Computed values

N2 S1 Ta3 [P6$_{3}$/mmc] | DFT (PBEsol) (remark: without LO-TO splitting) | highest-frequency Γ mode without LO–TO splitting 552 1/cm
Al2 Ti1 W5 [P$\bar{4}$m2] | DFT (PBEsol) (remark: without LO-TO splitting) | highest-frequency Γ mode without LO–TO splitting 354 1/cm
Ca1 Mn3 O12 Sn4 [Im$\bar{3}$] | r²SCAN+U (remark: has imaginary modes; without LO-TO splitting) | highest-frequency Γ mode without LO–TO splitting 711 1/cm
Nb1 Rh5 [Cmmm], +2.4% (001) biaxial strain, out-of-plane dimension fixed | DFT (PBEsol) (remark: without LO-TO splitting) | highest-frequency Γ mode without LO–TO splitting 226 1/cm
Al1 Hf3 Ru4 [R$\bar{3}$m] | DFT (PBEsol) (remark: without LO-TO splitting) | highest-frequency Γ mode without LO–TO splitting 279 1/cm
In1 Mn1 Nb1 [P6$_{3}$/mmc] | MACE-MPA-0 (machine-learned potential) (remark: without LO-TO splitting) | highest-frequency Γ mode without LO–TO splitting 198 1/cm
Al1 C2 Nb3 [P6$_{3}$/mmc] | r2SCAN meta-GGA (remark: without LO-TO splitting) | highest-frequency Γ mode without LO–TO splitting 637 1/cm
Al4 Pb1 Pt1 [P4/mmm] | BEEF-vdW (remark: without LO-TO splitting) | highest-frequency Γ mode without LO–TO splitting 309 1/cm
Cu1 In1 La1 Pd1 [R3m] | DFT (PBEsol) (remark: without LO-TO splitting) | highest-frequency Γ mode without LO–TO splitting 176 1/cm
Cd1 Se2 Zn1 [Pmn2$_{1}$] | r²SCAN+rVV10 (remark: without LO-TO splitting) | highest-frequency Γ mode without LO–TO splitting 217 1/cm
Na2Cu2ZrS4 [C2/m] | DFT (PBEsol) (remark: without LO-TO splitting) | highest-frequency Γ mode without LO–TO splitting 332 1/cm
Cd3 Hg1 S3 Te1 [Pmm2] | DFT (PBEsol) (remark: without LO-TO splitting) | highest-frequency Γ mode without LO–TO splitting 268 1/cm
In1 La1 O8 P2 [P$\bar{3}$] | r2SCAN meta-GGA (remark: has imaginary modes; without LO-TO splitting) | highest-frequency Γ mode without LO–TO splitting 1114 1/cm
A15 Ta$_{3}$Au, -0.5% [001] uniaxial strain | HSE12s (remark: without LO-TO splitting) | highest-frequency Γ mode without LO–TO splitting 254 1/cm
germanium disulphide [P3$_{1}$21], under biaxial strain of +1.5% in the (0001) plane | r2SCAN meta-GGA (remark: without LO-TO splitting) | highest-frequency Γ mode without LO–TO splitting 405 1/cm
As2 Ni2 Ti1 [P$\bar{3}$m1] | PET-OMat-S (machine-learned potential) (remark: without LO-TO splitting) | highest-frequency Γ mode without LO–TO splitting 274 1/cm
Ge1 Hf1 O8 Sn2 [Cmmm] | r2SCAN meta-GGA (remark: without LO-TO splitting) | highest-frequency Γ mode without LO–TO splitting 804 1/cm
Ge1 Si1 [P3m1], external pressure of 4.5 GPa | B3LYP (remark: without LO-TO splitting) | highest-frequency Γ mode without LO–TO splitting 431 1/cm; vs expt.: Si0.5Ge0.5 (diamond-type random alloy, Fd-3m): highest zone-centre phonon = 490 cm⁻¹ (film, 300 K, Raman scattering)
Ba2 Mn1 O6 Te1 [P4/mmm] | MACE-MPA-0 (machine-learned potential) (remark: without LO-TO splitting) | highest-frequency Γ mode without LO–TO splitting 533 1/cm
Al1 B1 N2 [Pm], external pressure of 5 GPa | r²SCAN+rVV10 (remark: without LO-TO splitting) | highest-frequency Γ mode without LO–TO splitting 1394 1/cm